| Compound | Space group | Case | Theory | Remark | Result | experimental value |
|---|---|---|---|---|---|---|
| rhombohedral InB₄N₂Sb₃ | R3m | - | r²SCAN+rVV10 | - | mean atomic volume 15.2 Å^3/atom | - |
| ThOTe(001)/AgInO₂(011̄2) heterojunction | - | - | r²SCAN+rVV10 with HSE06 band edges | - | valence band offset of ThOTe with respect to AgInO₂ 0.692 eV; conduction band offset of ThOTe with respect to AgInO₂ -0.384 eV | - |
| orthorhombic ThIrCu (102) surface | Pnma | - | DFT (r2SCAN) | - | work function 3.23 eV | - |
| trigonal HgBi₂ | P3̄m1 | - | r²SCAN+rVV10 | metallic, and in good metals electrons carry most of the heat | K/G 2.22; speed of sound (longitudinal) 2.02 km s⁻¹; transverse acoustic velocity 1.07 km s⁻¹; average elastic wave velocity v_m 1.20 km s⁻¹; Debye characteristic temperature 112 K; amorphous limit of the lattice thermal conductivity 0.23 W/(m·K) | - |
| Rh2GeP | Pmc21 | - | DFT (r2SCAN) | - | reflectivity (450 nm) 48 %; reflectivity (550 nm) 50 %; reflectivity (633 nm) 47 %; reflectivity (650 nm) 47 % | - |
| orthorhombic ZrPdSb | Pnma | - | DFT (r2SCAN) | - | mean Bader basin volume V_Bader of Zr 16.0 Å3; mean Bader basin volume V_Bader of Pd 19.5 Å3; mean Bader basin volume V_Bader of Sb 23.6 Å3 | - |
| SrCa2Ti2O7 | P42/mnm | - | DFT (r2SCAN) | - | electron effective mass in the ab plane 0.49 m0; electron effective mass along [001] 15 m0 | - |
| Rh4Pt4In | I4/mmm | - | DFT (r2SCAN) | - | 5p orbital population per In atom (occupied states) 2.1; occupied In 5p band center relative to the Fermi level -4.22 eV | - |
| Sc3Co2Ga9 | Immm | - | DFT (r2SCAN) | - | stiffness coefficient c44 78.1 GPa; stiffness coefficient c55 79.0 GPa; stiffness coefficient c66 72.8 GPa | - |
| Fm-3m Au(100) on Pa-3 MgTe2(100), fit 3 | - | - | r²SCAN+rVV10 | this method failed a lab check: work of separation | ideal work of separation (W_sep) 0.982 J/m^2 | - |
| orthorhombic Sc₆FeP₂ | Pmc2₁ | - | DFT (r2SCAN) | - | iron electric field gradient (V_zz) 2.07 ×10²¹ V/m²; Fe quadrupolar asymmetry parameter η_Q 0.46 | - |
| monoclinic Ba₂BiSbO₆ | C2/m | electron transport | r²SCAN with spin–orbit coupling | - | absolute Seebeck coefficient S(T = 300 K) at doping level N = 1e+18 cm⁻³ -444 μV/K; absolute Seebeck coefficient S(T = 300 K) at doping level N = 1e+19 cm⁻³ -254 μV/K; absolute Seebeck coefficient S(T = 300 K) at doping level N = 1e+20 cm⁻³ -114 μV/K; absolute Seebeck coefficient S(T = 300 K) at doping level N = 1e+21 cm⁻³ -40 μV/K | - |
| monoclinic C₈H₆O₅Pb | P2₁/c | - | r²SCAN+rVV10 | - | ΔH_f -0.61 eV atom⁻¹ | - |
| chalcopyrite copper gallium diselenide | - | - | DFT (r2SCAN) | - | shear modulus 32.3 GPa; Young's modulus 83.9 GPa; Poisson ratio (ν) 0.30; density 5.54 g cm⁻³; bulk modulus of elasticity 69.8 GPa; Ranganathan–Ostoja-Starzewski anisotropy index 0.78 | density 5.56 g/cm³ (chalcopyrite), bulk modulus 71 GPa (chalcopyrite) |
| monoclinic Rb₂TlNpBr₆ | P2₁/c | - | r²SCAN+U | - | energy above hull (E_hull) 22 meV atom⁻¹; density 4.56 g cm⁻³ | - |
| tetragonal barium yttrium tantalate | I4/m | Ba-on-Y antisite defect | r²SCAN with HSE06 band edges | - | acceptor ionization energy (0/1−) 1.14 eV; E_c − ε(0/1−) 3.93 eV | - |
| monoclinic HfPd₂Zn₂ | C2/c | - | DFT (r2SCAN) | - | absorptive part of the interband relative permittivity at 3 eV 15; absorptive part of the interband relative permittivity at 5 eV 8.9 | - |
| rhombohedral Tl₂Zn₃TcF₁₂ | R3̄m | - | DFT (r2SCAN) | - | 4d orbital population per Tc atom (occupied states) 4.5; mean energy of the filled technetium 4d states measured from the valence band edge -3.19 eV; 2p orbital population per F atom (occupied states) 5.7; mean energy of the filled fluorine 2p states measured from the valence band edge -3.65 eV | - |
| β-lithium phosphate | - | - | LAK | - | calculated largest spacing between adjacent energy levels near the Fermi level 6.848 eV; calculated occupied-unoccupied gap 6.848 eV | Li3PO4 (Pnma): optical gap 8.37 eV (single crystal, 78 K, optical absorption edge at K = 100 cm-1) |
| monoclinic neodymium iodate | P2₁/c | N substituting for O, Wyckoff position 4e at (0.36, 0.09, 0.95), chemical potentials fixed by the host's decomposition products | r²SCAN with HSE06 band edges | further charges may be stable | formation energy at the VBM for charge state +3 -0.15 eV; formation energy at the VBM for charge state +2 1.79 eV; formation energy at the VBM for charge state +1 3.48 eV; formation energy at the VBM for charge state 0 5.31 eV; formation energy at the VBM for charge state -1 7.35 eV | - |
| rhombohedral alite (tricalcium silicate) | - | O self-interstitial | hybrid DFT (HSE06) | further charges may be stable; The perfect crystal gains by a distortion that a defect or a carrier set off in another calculation, so it is probably unstable at 0 K, and these numbers are for the undistorted form | ε(0/2−) − E_v 2.20 eV; E_c − ε(0/2−) 2.62 eV | - |
| hexagonal CdMoN₂ | P6₃/mmc | - | optPBE-vdW | - | mean atomic volume 11.8 Å^3/atom | - |
| GeSi4 | I41/amd | (001) surface, 13.7 Å film, hydrogen-capped | DFT-PBEsol | - | E_surf with the bulk solid and H₂ molecules as reference states 0.459 J/m^2 | - |
| Au2SiTe4 | I-42m | - | r²SCAN+rVV10 | - | Si quadrupolar asymmetry parameter η_Q 0.00; tellurium electric field gradient (V_zz) -26.6 ×10²¹ V/m²; Te quadrupolar asymmetry parameter η_Q 0.85 | - |